Computed values

HfZrCu2 (#99) by PBEsol => elastic Debye temperature 312.9 K
Si2Se3S (#8), vacancy on the Se sublattice, site 2a at 0.12 0 0.35 by r²SCAN+rVV10 with HSE06 band edges => zero phonon line (hole capture at charge -1) 2.72 eV, mean phonon energy (hole capture at charge -1) 26 meV, emission peak if radiative (hole capture at charge -1) 2.24 eV
Ni3PtAl4 (R3) by r2SCAN => plasma frequency 2.59 eV, rms Fermi velocity 3.71 ×10⁵ m/s, resistivity times mean free path 29.4 ×10⁻¹⁶ Ω m², lowest plasma frequency 2.56 eV, highest plasma frequency 2.64 eV, resistivity times mean free path along best axis 28.7 ×10⁻¹⁶ Ω m²
NbMnPd14 (P4/mmm) by r²SCAN+SOC => orbital moments (spins along c, Nb) -0.003 μB
Ca2Zn5Si (#63) by r2SCAN => states at the Fermi level 0.52 per eV per atom
CaLi2As2 (#164) by MACE-MPA-0 (machine-learned potential) (remark: without LO-TO splitting) => highest zone-center phonon frequency 333 cm-1
Ti6Ir5Ge (#12) by r2SCAN => mean Bader basin volume (Ti) 9.3 Å³, mean Bader basin volume (Ir) 21.2 Å³, mean Bader basin volume (Ge) 17.8 Å³
BaTiGe2O7 (C2) by r2SCAN => bulk modulus 105 GPa
Sc2HfZrTi4Sb4 (#38) by rev-vdW-DF2 => density of states within about 0.4 eV of the Fermi level 0.867 states/eV per atom
Cd2SnSiAs4 (#82) by r²SCAN+rVV10 => distance to the next valence band 0.03 eV
La3NiSiS7 (#1) by r2SCAN => hole mass (at 4° from c) 13 m_e
scandium oxide (#12), +2.4% shear strain between [001] and [010] by rigid-ion Morse (force field) => energy relative to the unstrained cell 1.392 meV/atom, shear stress 1.520 GPa
CoGa15Si16O48 (#157) by r2SCAN => formation energy -2.4 eV/atom
Ba2AuS3 (#71) by r²SCAN+rVV10 => interband ε2 (0.5 eV) 0.00, interband ε2 (0.75 eV) 0.00, interband ε2 (1 eV) 0.00, interband ε2 (1.25 eV) 0.00, interband ε2 (1.5 eV) 0.05, interband ε2 (2 eV) 0.85
KBaCuBr4 (P21/m) by r²SCAN+rVV10 => electrons per atom (filled shells, K 3p) 6.0, band centre from the valence band top (filled shells, K 3p) -13.77 eV, electrons per atom (filled shells, Ba 5p) 6.0, band centre from the valence band top (filled shells, Ba 5p) -12.97 eV, electrons per atom (filled shells, Cu 3d) 9.9, band centre from the valence band top (filled shells, Cu 3d) -0.75 eV
HgxMg1−xS (x = 0.0625)–Ge heterointerface grown on Ge(110) by HSE06+SOC => hole barrier from the first layer into the second -2.91 eV, calculated first layer's gap 3.79 eV, calculated second layer's gap 0.716 eV
C15 ZrCo2 (Fd-3m) by r²SCANh => formation energy -0.1 eV/atom; vs lab value: formation enthalpy = -107 kJ/mol (298 K, direct synthesis calorimetry)
AgHg2InS4 (#8) by PET-MAD-S 1.6 (machine-learned potential) => volume 25 Å³/atom
Hg4SSe2Te (#115), on the lattice of Cd4SSe2Te by ωB97X => calculated band gap 4.1 eV
molybdenite (molybdenum disulfide) (#194), C-on-S substitution next to a Se-on-S substitution by HSE06 (remark: C_S–Se_S(-2) has its parts in two layers) => binding energy (positive if they attract) (C_S(-2) + Se_S(0) → C_S–Se_S(-2)) 0.02 eV
Sc2CuAl (#123) by r2SCAN (remark: doubtful) => lowest optical phonon at the zone centre (negative if imaginary) 128.5 cm⁻¹
MgZn3Se2Te2 (#156), -1.2% biaxial strain in the (0001) plane by GW (G₀W₀@r²SCAN) => calculated band gap 2.0 eV
YCuSnSe2S (#63) by r²SCAN shifted to the HSE06 gap => refractive index at 589 nm (along a) 3.88, refractive index at 589 nm (along b) 3.75, refractive index at 589 nm (along c) 3.70
CsErSiS4 (#19) by r²SCAN+rVV10 => vibrational free energy (50 K) 40 meV/atom, vibrational free energy (100 K) 36 meV/atom, vibrational free energy (200 K) 17 meV/atom, vibrational free energy (298 K) -12 meV/atom, vibrational free energy (600 K) -140 meV/atom, vibrational free energy (1000 K) -369 meV/atom
Hg7Cd24PtTe32 (#111), no spin by r²SCAN+rVV10 => density 6.34 g/cm³, cohesive energy 2.33 eV/atom
YFeGe2O7 (C2/m) by r²SCAN+U => bulk over shear modulus 3.84, longitudinal sound speed 5.67 km/s, transverse sound speed 2.49 km/s, mean sound speed 2.82 km/s, Debye temperature 362 K, minimum lattice thermal conductivity 1.1 W/(m K)
Cu3FeS4 (#121), (103) slab by r2SCAN => work function 5.8 eV
P63/mmc Ti2AlC(0001) on Pm-3n Nb3Ge(100) by r²SCAN+rVV10 => work of separation 4.24 J/m², shortest distance across 2.76 Å, contact potential 0.780 eV
La2Ni2Te5 (C2) by r²SCAN+rVV10 => density 7.19 g/cm³, energy above competing phases 42 meV/atom, cohesive energy 4.52 eV/atom, states at Fermi level 0.34 per eV per atom
Na2PtS2 (#71), +0.8% uniaxial strain along [010] by r2SCAN => hole mass (harmonic mean over directions) 1.141 m_e, energy relative to the unstrained cell 0.268 meV/atom, uniaxial stress, positive in tension 0.625 GPa
Hf5In3 (#123) by r2SCAN => electrons per atom (filled shells, Hf 5d) 3.0, band centre from the Fermi level (filled shells, Hf 5d) -1.81 eV, electrons per atom (filled shells, In 5s) 1.0, band centre from the Fermi level (filled shells, In 5s) -6.27 eV, electrons per atom (filled shells, In 5p) 2.3, band centre from the Fermi level (filled shells, In 5p) -3.06 eV
SrY2Ni4Ga2 (#12) by r2SCAN => bulk modulus 89 GPa